Task: give the experimental result for C4H4ON2S (P-1, 24 atoms per cell, 90 K, diffraction).
Answer: unit cell volume 256.3 Å³

Q: What unit cell volume has been measured for NbFeSb (half-Heusler, F-43m, 12 atoms per cell)?
A: 210.6 Å³.

Task: give the experimental result for ZnO (P63mc, Z = 2, bulk).
Answer: unit cell volume 47.6 Å³

Task: give the experimental result for C5H8O2NF (P212121, 68 atoms per cell, 100 K, diffraction).
Answer: unit cell volume 555.5 Å³

Task: give the experimental result for NbTe4 (P4/mcc, Z = 2, diffraction).
Answer: unit cell volume 276.7 Å³

Q: What unit cell volume has been measured for CrSe2 (octahedral coordination, P-3m1, 3 atoms per cell)?
A: 59.18 Å³.

Q: What unit cell volume has been measured for Yb2Ge6Pd (Cmce, 72 atoms per cell, 293 K, diffraction)?
A: 1418 Å³.

Q: What unit cell volume has been measured for Ti3Ga (α2, D0_19, P63/mmc, 8 atoms per cell)?
A: 132.7 Å³.

Q: What unit cell volume has been measured for LaNiO3 (R-3c, hexagonal axes, Z = 6, diffraction)?
A: 339.1 Å³.

Task: give the experimental result for Ba2SnS4 (Pna21, Z = 8, diffraction).
Answer: unit cell volume 1654 Å³

Task: give the experimental result for ZnAl2O4 (spinel, Fd-3m, Z = 8).
Answer: unit cell volume 527.5 Å³

Task: give the experimental result for Li2ZnSi (P63/mmc, 8 atoms per cell, X-ray diffraction).
Answer: unit cell volume 128.4 Å³

Task: give the experimental result for Ba2Sc2B4O11 (C2/c, Z = 4, diffraction).
Answer: unit cell volume 934.8 Å³

Q: What unit cell volume has been measured for PuPb3 (AuCu3 type, Pm-3m, Z = 1, X-ray diffraction)?
A: 111.1 Å³.

Task: give the experimental result for RhSi (B20, P213, 8 atoms per cell).
Answer: unit cell volume 102.5 Å³

Q: What unit cell volume has been measured for MnFe2O4 (Fd-3m, 56 atoms per cell, diffraction)?
A: 617.4 Å³.

Task: give the experimental result for Zr4Ru2N (eta (filled Ti2Ni type), Fd-3m, 112 atoms per cell).
Answer: unit cell volume 1861 Å³

Q: What unit cell volume has been measured for U3Si (D0c type, I4/mcm, 16 atoms per cell)?
A: 315.8 Å³.

Task: give the experimental result for K3TcC4N4O2 (P-1, 14 atoms per cell, 90 K, diffraction).
Answer: unit cell volume 265 Å³

Task: give the experimental result for HfPbO3 (Pbam, Z = 8, 100 K, diffraction).
Answer: unit cell volume 564 Å³

Q: What unit cell volume has been measured for PH6C2SN3O4 (Cc, Z = 4, 120 K, diffraction)?
A: 724.3 Å³.

Q: What unit cell volume has been measured for CuZr (CsCl type, Pm-3m, Z = 1)?
A: 34.71 Å³.

Q: What unit cell volume has been measured for NaB3H8 (Pmn21, Z = 2, 173 K, diffraction)?
A: 208.7 Å³.

Q: What unit cell volume has been measured for NbCr2 (Fd-3m, 24 atoms per cell)?
A: 341.5 Å³.

Task: give the experimental result for Li (fcc (A1), Fm-3m, 4 atoms per cell, 79 K, formed by deformation at 80 K).
Answer: unit cell volume 85.77 Å³

Q: What unit cell volume has been measured for Zn3Sn2Ru2 (Pnma, 28 atoms per cell, 293 K, diffraction)?
A: 469.7 Å³.

Q: What unit cell volume has been measured for Pd (Fm-3m, 4 atoms per cell, polycrystal, energy dispersive XRD)?
A: 58.75 Å³.

Q: What unit cell volume has been measured for Sr3Ir2O7 (tetragonal, I4/mmm, Z = 2, earlier tetragonal refinement)?
A: 316.9 Å³.

Q: What unit cell volume has been measured for AlPO4 (high-quartz, P6422, 18 atoms per cell, high-temperature form)?
A: 242 Å³.

Q: What unit cell volume has been measured for Zr5GaSn3 (P63/mcm, Z = 2, diffraction)?
A: 381.8 Å³.

Q: What unit cell volume has been measured for Y4Mo4O11 (Pbam, 76 atoms per cell, 293 K, diffraction)?
A: 953.1 Å³.

Q: What unit cell volume has been measured for CaMg2 (MgZn2 type (C14), P63/mmc, 12 atoms per cell)?
A: 340.4 Å³.